Hf2WNi [P4/mmm], on the lattice of Ti2WNi / HSEsol / computed band gap 0.00 eV
C22H27CoO6Ti [P1, #1] / DFT-HSE06 / computed band gap 3.21 eV
MgFe2 [P63/mmc, #194] / DFT-r2SCAN / computed band gap 0.00 eV
lithium indium sulfide (LiInS2) [P-4m2, #115] / HSEsol / computed band gap 2.94 eV [measured: LiInS2 (orthorhombic, Pna21): band gap = 3.57 eV (direct)]
LaTaRh2Sb2 [Pmn21, #31] / DFT-HSE06 / computed band gap 0.91 eV
Sr2OsH6 [Fm-3m, #225] / DFT-HSE06 / computed band gap 3.68 eV
FrICl6 [R-3m, #166] / DFT-HSE06 / computed band gap 2.85 eV
HfPt2Se5Te [Cm, #8] / r2SCAN+D3(BJ) / computed band gap 0.62 eV
perite PbBiO2Cl / HSEsol / computed band gap 2.98 eV [measured: optical gap = 2.45 eV (at an unstated temperature, by diffuse reflectance, on a powder)]
hexagonal lithium peroxide [P63/mmc, #194] / HISS / computed band gap 5.63 eV [measured: optical gap = 3.0 eV (powder, 295 K, UV/Vis diffuse reflectance)]
hafnium monosulfide (HfS) [I41md, #109] / DFT-r2SCAN (remark: without spin-orbit coupling) / computed band gap 0.17 eV
BiV0.25As0.75O4 [I41/a], random alloy / DFT-HSE06 / computed band gap 3.80 eV
HfSnS3Se [Cm, #8] / v2-sregTM (remark: doubtful: the gap is so narrow that the bands may be crossed or inverted) / computed band gap 0.05 eV
Sr2Ag2MgO2Se2 [I4/mmm] / DFT-HSE06 / computed band gap 1.93 eV
YTi2Co3 [P4/mmm] / DFT-r2SCAN / computed band gap 0.00 eV
Cu3Mn3O8 [R-3m, #166] / r2SCAN+U / computed band gap 0.00 eV
Sc6P2TeSe3 [C2/m, #12] / DFT-HSE06 / computed band gap 0.00 eV
Hg3Cl2 [Fdd2, #43] / DFT-HSE06 / computed band gap 2.23 eV
NaBeAlTe3 [Cc] / DFT-HSE06 / computed band gap 3.12 eV
CuRu3O12 [R3c] / r2SCAN+U / computed band gap 0.07 eV
V3Fe [Fm-3m] / DFT-r2SCAN / computed band gap 0.00 eV
Pb3(BO3)2 [C2/m] / DFT-HSE06 / computed band gap 3.75 eV
TiCoPtAl [I-4m2, #119] / DFT (LDA) / computed band gap 0.00 eV
HoRh3B [Pm-3m] / DFT-r2SCAN (remark: 4f levels left out) / computed band gap 0.00 eV